Computed values

DFT (r2SCAN) predicts that Pd4RhY [#65] has a compression modulus of 160 GPa.
r2SCAN with HSE06 band edges gives Li on Zn's site in Zn2Sn2As3N [C2] (in equilibrium with the phases into which the crystal would decompose) a defect formation energy at the valence band maximum (q = 0) of 1.47 eV and a defect formation energy at the valence band maximum (q = -1) of 1.48 eV.
DFT (r2SCAN) gives Cu4Mo [#166] (on the lattice of MoPd4) a frequency of the lowest Γ-point optical mode (negative values denote imaginary frequencies) of 48.12 cm-1.
DFT (r2SCAN) gives Cr3CoMg2S8 [#166] a theoretical density of 3.37 g/cm^3, an energy above the lowest-energy combination of other phases of 37 meV per atom and a cohesive energy of 4.13 eV per atom.
r2SCAN+rVV10 predicts that AlF3(10-14) deposited on SrTiO3(110) has an ideal work of separation (W_sep) of 1.76 J/m², a shortest nearest-neighbor distance across the interface of 1.81 Å and an interface dipole potential step ΔV of 3.88 eV.
In the lab, Sn2Au2Ba (P4/nmm) shows a volume of 25.76 Å³/atom (273 K, diffraction). DFT (r2SCAN) predicts that Sn2Au2Ba [#129] has a V/N of 26 A^3/atom.
GW (G0W0@HSE06) gives Cs2KHS2O8 [C2/m] (on the lattice of Cs2KHSe2O8) a calculated E_g of 8.5 eV.
DFT (r2SCAN) predicts that CrCeS3 [#62] has a theoretical density of 4.92 g/cm^3.
DFT (r2SCAN) gives InMgIO6 [#163] an In 5s electron count per atom (filled states) of 0.5, an occupied In 5s band center relative to the valence band maximum of -5.05 eV, an In 5p electron count per atom (filled states) of 0.7, an occupied In 5p band center relative to the valence band maximum of -3.53 eV, an I 5p electron count per atom (filled states) of 1.4 and an occupied I 5p band center relative to the valence band maximum of -6.04 eV.
DFT (r2SCAN) predicts that Cr4VHf [#216] has an imaginary part of the interband dielectric function at 0.5 eV of 20, an imaginary part of the interband dielectric function at 0.75 eV of 24, an imaginary part of the interband dielectric function at 1 eV of 34, an imaginary part of the interband dielectric function at 1.25 eV of 40, an imaginary part of the interband dielectric function at 1.5 eV of 49 and an imaginary part of the interband dielectric function at 2 eV of 52.
DFT (r2SCAN) gives Sn4InSr2 [#11] an In 5s electron count per atom (filled states) of 1.3, an E_F-referenced center of mass of the occupied In 5s partial DOS of -5.38 eV, an In 5p electron count per atom (filled states) of 2.2, an E_F-referenced center of mass of the occupied In 5p partial DOS of -3.06 eV, a Sn 5s electron count per atom (filled states) of 1.6 and an E_F-referenced center of mass of the occupied Sn 5s partial DOS of -7.12 eV.
r2SCAN+rVV10 predicts that C11H14ClN3O [#4] has an electron effective mass for density of states calculations of 4.0 mₑ, an effective density of states at the conduction band edge at 300 K of 2e+20 per cm³, an energy separation between the two lowest conduction bands of 0.00 eV, a m_h of 6.1 mₑ, a valence band DOS mass of 10 mₑ and a VB effective density of states at 300 K of 8.3e+20 per cm³.
DFT (r2SCAN) gives PrNaS2 [#166] an electron band mass of 0.55 mₑ.
r2SCAN+rVV10 with HSE06 band edges gives R-3m Bi2Se3(0001) on P63mc CdSe(10-10) a valence band offset (film relative to the substrate) of -0.17 eV.
DFT (r2SCAN) predicts that Ga2BaSiS6 [#1] (remark: signs depend on the cell's orientation) has a r33^el of -1.28 pm/V, a r11^el of -1.88 pm/V, a r43^el of 1.46 pm/V, a r21^el of 1.09 pm/V, a r32^el of 1.45 pm/V and a r62^el of 1.12 pm/V.
DFT (LDA) gives beta-UO3 (remark: it relaxed far from the starting structure) a unit-cell edge length a of 3.979 Å, a b-axis lattice constant of 14.067 Å, a unit-cell parameter c of 9.947 Å and a beta of 99.18 degrees.